Simulation summary

Crystal  Symmetry  Method  Bulk modulus B_0 [GPa]  experimental value
AsS2Sc6Se3  C2/m  DFT-r2SCAN  92  -
Ca2CuGa  P21/m  DFT-r2SCAN  39  -
geikielite (magnesium metatitanate)  -  DFT-PBEsol  175  bulk modulus 161 GPa (single crystal, high-pressure single-crystal X-ray diffraction)
Y4AgZn3  R-3m  DFT-r2SCAN  67  -
Sr8ON4  F-43m  r2SCAN+rVV10  46  -
Mg4Ni  I4/m  DFT-r2SCAN  51  -
F6InNb  R-3m  DFT-r2SCAN  20  -
K2ZrO3  Pnma  DFT-r2SCAN  50  -
GeLaPd2Sb  P4/nmm  r2SCAN+rVV10  112  -
Ni6Pd  R-3  DFT-r2SCAN  210  -
ordered CdSe0.25Te0.25S0.5  Amm2  PET-OMAD-S (machine-learned potential)  52  -
AuPdV  C2/c  DFT-r2SCAN  157  -
ordered NiSn0.5Ge0.5  Pmmn  DFT-r2SCAN  137  -
ordered Zr0.2Ti0.8Co  P4/mmm  DFT-r2SCAN  153  -
BiHf2SbSc2  I4mm  DFT-r2SCAN  89  -
Au5Sn2  C2/c  DFT-r2SCAN  84  -
Co5Mn  Cmmm  DFT-r2SCAN  185  -
Ga2Mg2Sr  I4/mmm  DFT-r2SCAN  45  -
Ca2Co3O8  P63mc  r2SCAN+U  138  -
GaNi6Zr  P4/mmm  DFT-r2SCAN  194  -
Zn2SeTe  I-42d  PET-OMat-S+D3(BJ) (machine-learned potential)  55  -
InS3Sn  R-3  r2SCAN+rVV10  38  -
TbMgSb  I4/mmm  r2SCAN+rVV10  68  -
Pt3Ni5  I-4m2  DFT-PBEsol  240  -